crystal & space group & system & functional & remark & result & measured \\
\hline
yttrium silver oxide (YAgO$_2$) & P6$_3$/mmc & - & HSE06 & - & calculated band-gap energy 3.85 eV & - \\
HfZrCu4Al2 & P-6m2 & - & r²SCAN & - & real dielectric function ε$_1$(633 nm) 9.7; ε$_2$ at 633 nm 20 & - \\
monoclinic zirconium(IV) oxide & - & Ga–La complex (Ga$_{Zr}$–La$_{Zr}$) & r²SCAN & the host may rearrange around Ga_Zr–La_Zr(0) & (0/2-) charge transition level above the VBM 0.84 eV & - \\
cesium hexaiodotellurate(IV) & Fm$\bar{3}$m & hole trapped by its own lattice distortion & r2SCAN+rVV10 & - & self-trapping energy 0.07 eV; level energy relative to the VBM (E − E$_{VBM}$) 0.60 eV; distortion energy E$_{dist}$ 0.53 eV & - \\
Y2RhSb & Amm2 & - & r²SCAN & - & V$_{zz}$(Rh) 7.57 ×10²¹ V/m²; η of the EFG at Rh 0.09; V$_{zz}$(Sb) -7.98 ×10²¹ V/m²; η of the EFG at Sb 0.02; size of the Sb NMR quadrupolar coupling C$_Q$ 105 MHz; max. NQR freq. (Sb) 31.4 MHz & - \\
zirconium gold gallium nitride (Zr$_4$AuGaN$_2$) & P$\bar{6}$m2 & - & r²SCAN & - & N(E$_F$) with SOC 0.42 per eV per atom & - \\
dysprosium dihydride & Fm$\bar{3}$m & - & LDA & - & magnetic moment per atom 1.56 μB per atom & - \\
A15 AuZr$_3$ & - & (111) biaxial strain, ε = +3% & GGA-PBEsol & - & mean atomic volume 20.7 A^3/atom & unstrained AuZr3 (Pm-3n): volume 20.64 Å³/atom (diffraction) \\